DFT results

[PBEsol] MgBeSi (P63/mmc): formation energy from the elements = 0.00 eV per atom
[r2SCAN] SnCuLa (P6₃/mmc), (10-12) face: r2SCAN-calculated energy of nondissociative adsorption of CH₄ = -0.23 eV
[r2SCAN] AlGaAu₂Cs (P4/nmm): total magnetic moment per atom = 0.00 Bohr magnetons per atom
[PBE] GaTh₂ (I4/mcm), (101) face: γ_surf = 1.21 J/m2
[a Pourbaix diagram (r²SCAN, with tabulated energies of ions and oxides)] Be₄KSbO₇ (P6₃mc), pH: 7: energy above the Pourbaix hull at pH = 7 and E = 1.23 V = 0.02 eV per atom, dissolved plus gaseous atom fraction on an O- and H-free basis (pH = 7, E = 1.23 V) = 33 %, volume of O-bearing solid corrosion products normalized to the volume of material consumed (pH 7, 1.23 V) = 0.5
[r²SCAN+rVV10] VCoRb₂S₄ (Fddd) (remark: the magnetic order is undecided): maximum local moment m_max = 1.92 μ_B, spontaneous magnetization = 0.00 T, FM stabilisation energy against the most favourable competing order = -0.5 meV per magnetic atom
[r²SCAN+rVV10] Li3Ag9Au4Te8 (R3): incompressibility = 45 GPa
[PBE] Ti₂ZrC₃ (P-3m1) (remark: doubtful: it includes the strain energy of another functional's geometry): formation energy from the elements = -0.85 eV per atom
[LDA] Mg₃SbAs (C2/m) (remark: doubtful: the cell and its end members may not have kept one structure): ΔH_mix relative to Mg₃Sb₂ (P-3m1) and Mg₃As₂ (P-3m1) = 19.46 meV atom⁻¹
[PBE] Bi₂InNaCs₂ (Ibam): cell volume per atom = 43.2 Å³/atom
[HSE06+D3] ZnSe (zinc selenide) (P4/nmm): total magnetic moment per atom = 0.00 Bohr magnetons per atom
[PBEsol+DMFT at 600 K, paramagnetic] LaMn7O12 (Im-3), double counting: following, kelvin: 600: Eg (DMFT, paramagnetic) = 0.0 eV, largest screened local moment along one axis from paramagnetic DMFT = 4.0 μ_B, largest instantaneous local magnetic moment along one axis from DMFT = 4.03 μ_B
[HSE06] MoSSe, two-dimensional (2D) nanosheet, two layers, parallel, S over Mo: calculated energy band gap = 1.44 eV
[PBEsol] zirconium tin carbide MAX phase (P6₃/mmc): phonon-limited temperature coefficient of resistivity α (300 K) = 0.39 % per K
[r2SCAN] hexagonal close-packed potassium: calculated energy band gap = 0.00 eV; vs experimental value: K (bcc, Im-3m): band gap = 0 eV (a metal, no gap)
[r2SCAN] RbGdPt4 (F-43m): total magnetic moment per atom = 1.22 Bohr magnetons per atom